DFT results

PBEsol+DMFT run on BaPbRuGe2 in I4mm, #107 finished: electronic heat capacity coefficient γ = 9.060 mJ/(mol K²)
r2SCAN+rVV10 run on CrTa4Te4 in Pbam, #55 finished: energy above hull = 0.0 meV/atom, cohesive energy = 5.60 eV/atom, states at Fermi level = 0.19 per eV per atom, unenhanced Sommerfeld coefficient = 4.14 mJ/(mol K²), density = 9.01 g/cm³, formation energy with spin-orbit coupling = -0.367 eV/atom
r2SCAN run on Ti2AuGa2 in P4/mbm finished: energy above hull = 31 meV/atom, cohesive energy = 4.17 eV/atom, states at Fermi level = 0.40 per eV per atom, unenhanced Sommerfeld coefficient = 4.70 mJ/(mol K²), density = 8.81 g/cm³, formation energy with spin-orbit coupling = -0.492 eV/atom
r2SCAN run on Pr2Ir2O7 in Fd-3m, #227 finished: energy above hull = 13 meV/atom, states at Fermi level = 0.36 per eV per atom, unenhanced Sommerfeld coefficient = 9.2 mJ/(mol K²), density = 9.07 g/cm³, net moment without 4f moments = 0.00 μB per formula unit
r2SCAN run on Y2Ir12Si7 in P-3 finished: energy above hull = 0.0 meV/atom, cohesive energy = 6.93 eV/atom, states at Fermi level = 0.23 per eV per atom, unenhanced Sommerfeld coefficient = 11.6 mJ/(mol K²), density = 14.16 g/cm³, formation energy with spin-orbit coupling = -0.885 eV/atom
r2SCAN run on scheelite-type CaMoO4 in I41/a finished: mean linear thermal expansion coefficient at 300 K = 11.64 10⁻⁶/K, mean Grüneisen parameter at 300 K = 1.241, heat capacity at constant pressure at 300 K = 113.76 J/(mol K), entropy at 298.15 K = 118.62 J/(mol K); vs experiment: linear thermal expansion coefficient = 15.9 10⁻⁶/K (scheelite, polycrystal, 298 to 1123 K, dilatometry), Grüneisen parameter = 0.884 (293 K, Hill average from single-crystal elastic constants), heat capacity = 114.3 J/(mol K) (single crystal, 298 K), standard entropy = 122.6 J/(mol K) (single crystal, 298 K)
r2SCAN+U+rVV10 run on molybdenum oxytrichloride (MoOCl3) in P21/c, #14 finished: vibrational entropy (50 K) = 22.5 J/(mol K), vibrational entropy (100 K) = 58.0 J/(mol K), vibrational entropy (200 K) = 116.5 J/(mol K), vibrational entropy (298 K) = 157.5 J/(mol K), vibrational entropy (600 K) = 237.5 J/(mol K), vibrational entropy (1000 K) = 299.5 J/(mol K); vs experiment: MoOCl3 (phase not stated): standard entropy = 163.85 J/(mol K)
r2SCAN+U run on Ca2MnWO6 in R3, #146 finished: isochoric heat capacity (50 K) = 30 J/(mol K), isochoric heat capacity (100 K) = 85 J/(mol K), isochoric heat capacity (200 K) = 160 J/(mol K), isochoric heat capacity (298 K) = 197 J/(mol K), isochoric heat capacity (600 K) = 233 J/(mol K), isochoric heat capacity (1000 K) = 243 J/(mol K)
r2SCAN run on CaCo6As4 in P-6m2 finished: energy above hull = 57 meV/atom, cohesive energy = 4.10 eV/atom, states at Fermi level = 0.47 per eV per atom, unenhanced Sommerfeld coefficient = 12.2 mJ/(mol K²), density = 7.88 g/cm³
PBEsol+DMFT run on MoP in P-6m2 finished: electronic heat capacity coefficient γ = 2.008 mJ/(mol K²); vs experiment: Sommerfeld coefficient = 2.38 mJ/(mol K²) (from the heat capacity, on a single crystal)
r2SCAN, harmonic, at constant volume run on TeSO4 in Cc, #9 finished: harmonic heat capacity at 298 K by r2SCAN = 109.2 J/(mol K)
r2SCAN run on Ni3Se4 in P-1 finished: energy above hull = 47 meV/atom, cohesive energy = 3.76 eV/atom, states at Fermi level = 0.37 per eV per atom, unenhanced Sommerfeld coefficient = 6.02 mJ/(mol K²), density = 6.67 g/cm³; vs experiment: Ni3Se4 (trüstedtite, Fd-3m): density = 6.65 g/cm³
r2SCAN+rVV10 run on lithium hydrogen sulfate (LiHSO4) in P21/c, #14 finished: isochoric heat capacity (50 K) = 21.7 J/(mol K), isochoric heat capacity (100 K) = 43.4 J/(mol K), isochoric heat capacity (200 K) = 75.6 J/(mol K), isochoric heat capacity (298 K) = 99.4 J/(mol K), isochoric heat capacity (600 K) = 137.9 J/(mol K), isochoric heat capacity (1000 K) = 156.1 J/(mol K)
r2SCAN run on LaZnSn in P63/mmc, #194 finished: density at 300 K = 6.72 g/cm³, static bulk modulus = 62 GPa, bulk modulus at 0 K = 61 GPa, bulk modulus at 300 K = 60 GPa, heat capacity at constant pressure at 300 K = 74.1 J/(mol K), specific heat at 300 K = 0.230 J/(g K)
r2SCAN+rVV10 run on MgZnTe2 in P3m1, #156 finished: vibrational entropy (50 K) = 27.6 J/(mol K), vibrational entropy (100 K) = 66.0 J/(mol K), vibrational entropy (200 K) = 122.0 J/(mol K), vibrational entropy (298 K) = 158.8 J/(mol K), vibrational entropy (600 K) = 226.4 J/(mol K), vibrational entropy (1000 K) = 277.2 J/(mol K)
r2SCAN run on Y5Ni6In11 in Cmmm, #65 finished: energy above hull = 19 meV/atom, cohesive energy = 3.89 eV/atom, states at Fermi level = 0.41 per eV per atom, unenhanced Sommerfeld coefficient = 21.1 mJ/(mol K²), density = 7.64 g/cm³